Computed values

When Y2CoCH2 in Immm, no. 71 is calculated with PET-OMat, quasi-harmonic to first order, at constant pressure (on a structure that the potential relaxed and DFT didn't), the heat capacity at constant pressure at 300 K by a learned potential is 97.2 J/(mol K).

We ran GGA-PBEsol on ordered Hg0.5Mg0.5S in R3m, no. 160 and found that its lowest optical phonon at the zone centre (negative if imaginary) is 43.35 cm⁻¹, its mean linear thermal expansion coefficient at 300 K is 3.270 10⁻⁶/K, its mean Grüneisen parameter at 300 K is 0.364, its heat capacity at constant pressure at 300 K is 45.52 J/(mol K) and its entropy at 298.15 K is 68.98 J/(mol K).

When BaCd in R-3m, no. 166 is calculated with GGA-PBEsol, the mean linear thermal expansion coefficient at 300 K is 19.00 10⁻⁶/K, the mean Grüneisen parameter at 300 K is 1.169, the heat capacity at constant pressure at 300 K is 51.54 J/(mol K) and the entropy at 298.15 K is 113.84 J/(mol K).

When Zr2CSb in P63/mmc, no. 194 is calculated with a learned potential, quasi-harmonic to first order, at constant pressure, on a structure that the potential relaxed and DFT didn't, the heat capacity at constant pressure at 300 K by a learned potential is 86.8 J/(mol K).

We ran GGA-PBEsol on NaLi2Co3O6 in C2/m, no. 12 and found that its mean linear thermal expansion coefficient at 300 K is 12.02 10⁻⁶/K, its mean Grüneisen parameter at 300 K is 1.508, its heat capacity at constant pressure at 300 K is 223.4 J/(mol K) and its entropy at 298.15 K is 169.9 J/(mol K).

We ran PBEsol, harmonic on BaHg2Tl2 in I4/mmm, no. 139 (element: Ba) and found that its ratio of the lowest phonon gap's upper edge to its lower (1 if there is no gap) by PBEsol is 1.17, its zero-point energy by PBEsol is 11.2 meV per atom, its vibrational entropy at 298 K by PBEsol is 296.5 J/(mol K), its harmonic heat capacity at 298 K by PBEsol is 123.5 J/(mol K), its mean frequency of Ba's vibrations by PBEsol is 58 cm⁻¹ and its root-mean-square displacement of Ba along one axis at 298 K by PBEsol is 0.153 Å.

We ran GGA-PBEsol on LiNbO3-type lithium metatantalate (LiTaO3) and found that its lowest optical phonon at the zone centre (negative if imaginary) is 140.4 cm⁻¹, its mean linear thermal expansion coefficient at 300 K is 11.04 10⁻⁶/K, its mean Grüneisen parameter at 300 K is 1.434, its heat capacity at constant pressure at 300 K is 96.40 J/(mol K) and its entropy at 298.15 K is 91.80 J/(mol K). As measured, it has a linear thermal expansion coefficient of 16.2 10⁻⁶/K (single crystal, along a, 298 K, linear term of quadratic fit about 25 C), a heat capacity of 100 J/(mol K) (298 K, light-pulse heating) and a standard entropy of 90 J/(mol K) (hexagonal, 298 K).

We ran PET-OMAD-S (machine-learned potential) on Ga3BP4 in P-43m, no. 215 and found that its mean linear thermal expansion coefficient at 300 K is 4.210 10⁻⁶/K, its mean Grüneisen parameter at 300 K is 0.620, its heat capacity at constant pressure at 300 K is 166.24 J/(mol K) and its entropy at 298.15 K is 186.24 J/(mol K).

We ran r²SCAN+rVV10, harmonic, at constant volume on PtGeSe in Pca21, no. 29 (element: Ge) and found that its harmonic heat capacity at 298 K by r2SCAN is 69.9 J/(mol K).

We ran PET-OMAD-S (machine-learned potential) on CsCl-type rubidium iodide (RbI) in Pm-3m, no. 221 and found that its mean linear thermal expansion coefficient at 300 K is 43.30 10⁻⁶/K, its mean Grüneisen parameter at 300 K is 1.701, its heat capacity at constant pressure at 300 K is 52.88 J/(mol K) and its entropy at 298.15 K is 119.14 J/(mol K). Experimentally, RbI (Fm-3m) has a heat capacity of 53.2 J/(mol K) (298.15 K, evaluated compilation). Experimentally, RbI (NaCl structure, Fm-3m) has a Grüneisen parameter of 1.51 (298 K, thermal expansion data). Experimentally, RbI (NaCl type, Fm-3m) has a linear thermal expansion coefficient of 43 10⁻⁶/K. Experimentally, RbI (cubic, Fm-3m) has a standard entropy of 118 J/(mol K) (298 K).

When hcp elemental ruthenium (Ru) (pressure: 4.5 GPa) is calculated with PET-OMAD-S (machine-learned potential), the entropy at 298.15 K is 26.22 J/(mol K). Experimentally, Ru (P63/mmc) at ambient pressure has a standard entropy of 28.535 J/(mol K) (298.15 K).

When B1 yttrium monosulphide (YS) is calculated with GGA-PBEsol, the mean linear thermal expansion coefficient at 300 K is 10.80 10⁻⁶/K, the mean Grüneisen parameter at 300 K is 1.790, the heat capacity at constant pressure at 300 K is 46.98 J/(mol K) and the entropy at 298.15 K is 59.72 J/(mol K).

We ran a learned potential, harmonic, at constant volume, on a structure that the potential relaxed and DFT didn't on K2BaGe2Te2O12 in P-3, no. 147 and found that its harmonic heat capacity at 298 K by a learned potential is 346 J/(mol K).

We ran GGA-PBEsol on xenotime yttrium(III) phosphate (YPO4) in I41/amd, no. 141 and found that its lowest optical phonon at the zone centre (negative if imaginary) is 112.2 cm⁻¹, its mean linear thermal expansion coefficient at 300 K is 4.638 10⁻⁶/K, its thermal expansion coefficient across the c axis at 300 K is 4.356 10⁻⁶/K, its thermal expansion coefficient along the c axis at 300 K is 5.204 10⁻⁶/K, its mean Grüneisen parameter at 300 K is 0.848 and its heat capacity at constant pressure at 300 K is 100.62 J/(mol K). When it is measured, the linear thermal expansion coefficient is 6.2 10⁻⁶/K (zircon, 293 to 1273 K, dilatometer), the linear thermal expansion coefficient is 5.4 10⁻⁶/K (xenotime, high-temperature XRD), the linear thermal expansion coefficient is 5.9 10⁻⁶/K (zircon, along c, 293 to 793 K, high-temperature XRD) and the heat capacity is 99.24 J/(mol K) (298.15 K, experimental value quoted from Gavrichev et al. 2010).

We ran r²SCAN+rVV10, harmonic, at constant volume on NiRuSb2 in P21/m, no. 11 (element: Sb) and found that its harmonic heat capacity at 298 K by r2SCAN is 94.8 J/(mol K).

We ran PBEsol, harmonic on KCaPd2H6 in Fm-3m, no. 225 (element: H) and found that its ratio of the lowest phonon gap's upper edge to its lower (1 if there is no gap) by PBEsol is 1.08, its zero-point energy by PBEsol is 109.7 meV per atom, its vibrational entropy at 298 K by PBEsol is 153 J/(mol K), its harmonic heat capacity at 298 K by PBEsol is 138 J/(mol K), its mean frequency of H's vibrations by PBEsol is 881 cm⁻¹ and its root-mean-square displacement of H along one axis at 298 K by PBEsol is 0.154 Å.

When KSnBi in P63mc, no. 186 is calculated with PET-OMAD-S (machine-learned potential), the entropy at 298.15 K is 153.06 J/(mol K).

We ran PET-OMAD-S (machine-learned potential) on hcp Mg in P63/mmc and found that its lowest optical phonon at the zone centre (negative if imaginary) is 127.1 cm⁻¹, its mean linear thermal expansion coefficient at 300 K is 27.08 10⁻⁶/K, its thermal expansion coefficient across the c axis at 300 K is 27.73 10⁻⁶/K, its thermal expansion coefficient along the c axis at 300 K is 25.79 10⁻⁶/K, its mean Grüneisen parameter at 300 K is 1.657 and its heat capacity at constant pressure at 300 K is 24.44 J/(mol K). In experiments on it, the linear thermal expansion coefficient is 26 10⁻⁶/K (hexagonal), the linear thermal expansion coefficient is 27.1 10⁻⁶/K (in the basal plane, 293 K), the linear thermal expansion coefficient is 27 10⁻⁶/K (along c, 293 K), the Grüneisen parameter is 1.51 (298 K, from measured expansion, compressibility, heat capacity) and the heat capacity is 24.79 J/(mol K) (hcp, 293 K).

We ran GGA-PBEsol on GaBP2 in P-4m2, no. 115 and found that its entropy at 298.15 K is 73.64 J/(mol K).

We ran a learned potential, quasi-harmonic to first order, at constant pressure, on a structure that the potential relaxed and DFT didn't on Zr5CuBi3 in P63/mcm, no. 193 and found that its heat capacity at constant pressure at 300 K by a learned potential is 219.6 J/(mol K).

We ran PBEsol, harmonic on KMgInSb2 in I-4m2, no. 119 (element: K) and found that its ratio of the lowest phonon gap's upper edge to its lower (1 if there is no gap) by PBEsol is 1.3, its zero-point energy by PBEsol is 20.8 meV per atom, its vibrational entropy at 298 K by PBEsol is 228.0 J/(mol K), its mean frequency of K's vibrations by PBEsol is 72 cm⁻¹ and its mean force constant of K by PBEsol is 12 N/m.

When NaCl-type caesium bromide (CsBr) is calculated with GGA-PBE, the mean linear thermal expansion coefficient at 300 K is 42.06 10⁻⁶/K, the mean Grüneisen parameter at 300 K is 1.607, the heat capacity at constant pressure at 300 K is 52.60 J/(mol K) and the entropy at 298.15 K is 120.68 J/(mol K). Experimentally, CsBr (CsCl structure, Pm-3m) has a linear thermal expansion coefficient of 46.1 10⁻⁶/K (300 K, X-ray) and a Grüneisen parameter of 1.93 (298 K, thermal expansion data). Experimentally, CsBr (Pm-3m) has a heat capacity of 51.76 J/(mol K) (298 K) and a standard entropy of 113.05 J/(mol K) (298 K).

When KF (potassium fluoride) in Fm-3m, no. 225 is calculated with PET-OMAD-S (machine-learned potential), the mean linear thermal expansion coefficient at 300 K is 38.22 10⁻⁶/K, the mean Grüneisen parameter at 300 K is 1.715, the heat capacity at constant pressure at 300 K is 50.20 J/(mol K) and the entropy at 298.15 K is 68.34 J/(mol K). Measurements on it find a linear thermal expansion coefficient of 31.7 10⁻⁶/K (NaCl structure, 300 K, dilatometer), a Grüneisen parameter of 1.45 (298.15 K, thermodynamic), a heat capacity of 49 J/(mol K) (298 K) and a standard entropy of 66.57 J/(mol K) (298 K).

We ran GGA-PBEsol on half-Heusler MgAgAs and found that its mean linear thermal expansion coefficient at 300 K is 18.35 10⁻⁶/K, its mean Grüneisen parameter at 300 K is 2.076, its heat capacity at constant pressure at 300 K is 74.01 J/(mol K) and its entropy at 298.15 K is 117.48 J/(mol K).

When Sc4Sn3 in I-43d, no. 220 is calculated with PBEsol, harmonic, the ratio of the lowest phonon gap's upper edge to its lower (1 if there is no gap) by PBEsol is 1.4, the zero-point energy by PBEsol is 28.6 meV per atom and the vibrational entropy at 298 K by PBEsol is 246.4 J/(mol K).

When CsOsO3F3 in R3 is calculated with r²SCAN+rVV10, harmonic, at constant volume, the harmonic heat capacity at 298 K by r2SCAN is 156.0 J/(mol K).

We ran PBEsol with the coupling to phonons on B20 PtAl in P213 and found that its Sommerfeld coefficient γ is 0.78 mJ/(mol K²). In experiments on PtAl (P213), the Sommerfeld coefficient is 0.86 mJ/(mol K²) (roughly, at low temperatures, from the heat capacity, on a single crystal).

When Zr8Ti2Sb7 in P-31m, no. 162 is calculated with a learned potential, harmonic, on a structure that the potential relaxed and DFT didn't, the ratio of the lowest phonon gap's upper edge to its lower (1 if there is no gap) by a learned potential is 1, the zero-point energy by a learned potential is 29.4 meV per atom and the vibrational entropy at 298 K by a learned potential is 583 J/(mol K).

When Ga2PN in P3m1, no. 156 is calculated with GGA-PBEsol, the entropy at 298.15 K is 91.52 J/(mol K).

We ran self-consistent phonons (a learned potential corrected by PBEsol, on DFT's structure as the potential relaxed it when warm) on CsRbK2(O2)2 in P-3m1 (temperature: 300) and found that its vibrational free energy at 300 K by SCPH in a potential corrected to PBEsol is -21.9 meV per atom, its vibrational entropy at 300 K by SCPH in a potential corrected to PBEsol is 280.8 J/(mol K) and its temperature from which it is stable by SCPH in a potential corrected to PBEsol is 0.0 K.

When B1 lithium chloride (LiCl) (pressure: 7.5 GPa) is calculated with GGA-PBEsol, the mean linear thermal expansion coefficient at 300 K is 19.73 10⁻⁶/K, the mean Grüneisen parameter at 300 K is 1.505, the heat capacity at constant pressure at 300 K is 44.54 J/(mol K) and the entropy at 298.15 K is 46.22 J/(mol K). When LiCl (Fm-3m) is measured, the linear thermal expansion coefficient is 44.8 10⁻⁶/K (crystallites supported on Dy2O3/MgO catalyst, from shift of d-values below melting, high-temperature XRD). When LiCl (Fm-3m) at ambient pressure is measured, the Grüneisen parameter is 1.52 (298 K, thermal expansion), the heat capacity is 12 cal/(mol K) (298 K) and the standard entropy is 59.3 J/(mol K) (powder, 298.15 K, low-temperature calorimetry).

We ran PET-OMAD-S (machine-learned potential) on ordered In0.5Al0.5P0.5Sb0.5 in P3m1, no. 156 and found that its entropy at 298.15 K is 66.90 J/(mol K).